First-principles data

crystal  space group  case  method  remark  result  experiment
KNbO2  P63/mmc, #194  -  LDA  -  lowest optical-branch frequency at the BZ center (negative for an imaginary mode) 76.13 1/cm  -
RbCd2Zn2Sb3  R-3m  -  r²SCAN+rVV10  -  modulus of rigidity 17 GPa; modulus of elasticity 44 GPa  -
NaSn2As2  R-3m, #166  -  r²SCAN+rVV10, from the Fermi surface  -  direction-averaged plasma frequency 2.74 eV  -
BaGePoO6  P312, #149  -  r²SCAN+rVV10  -  calculated electronic band gap 2.1 eV  -
Rb6HgSe4  P63mc  -  r²SCAN, static, by perturbation theory  -  static powder SHG coefficient 2.17 pm/V; static-limit second-order nonlinear coefficient d for identical polarisations at the optimum orientation 5.30 pm/V  -
LaUSi2Te6  P2/c, #13  -  PBE  -  crystal density 5.09 g/cm³; formation energy with respect to competing phases 107 meV per atom; atomisation energy per atom 3.96 eV/atom; total DOS at the Fermi energy 0.31 per eV per atom  -
HfGeN2  R3m, #160  -  PET-OMat-S (machine-learned potential)  doubtful: it relaxed to a cell whose proportions differ from the given one's by over 8%  lowest optical-branch frequency at the BZ center (negative for an imaginary mode) 130.7 1/cm  -
Y3Zn  Pm-3m, #221  -  r2SCAN  -  crystal density 5.08 g/cm³; atomisation energy per atom 3.46 eV/atom; total DOS at the Fermi energy 1.10 per eV per atom  -
MnFe3Co  P4/mmm, #123  -  r2SCAN  -  atomic volume 12 Å^3/atom  -
Ti2WRu3  P4/mmm, #123  -  PET-OMat-S (machine-learned potential)  -  lowest optical-branch frequency at the BZ center (negative for an imaginary mode) 100.1 1/cm  -
(Li, O) pair in the Al6Ga30N36 host  -  -  HSE06 with charge correction, and PBE+U band edges corrected to HSE06  -  defect energy level relative to the valence band maximum 1.067 eV; PL energy 1.98 eV  -
Cu2Ge2SiAs4  I-4m2  -  r2SCAN  -  atomic volume 21 Å^3/atom  -
cuprite copper(I) oxide  -  at 16 GPa  PBEsol  -  atomic volume 11 Å^3/atom  Cu2O (Pn-3m) at ambient pressure: volume = 12.97 Å³/atom (diffraction)
ScPdGe  Pnma  -  r2SCAN  -  solar absorptance of a flat surface 49 %; plasmonic quality factor −ε_1/ε_2 at 633 nm 0.00; optical reflectance for 633 nm light 49 %  -
NaMgAs  P4/nmm, #129  -  LDA (VWN)  -  calculated electronic band gap 0.9 eV  -
Cs3AgAuI5  Pnma, #62  -  r²SCAN+rVV10  -  heat of formation -1.1 eV/atom  -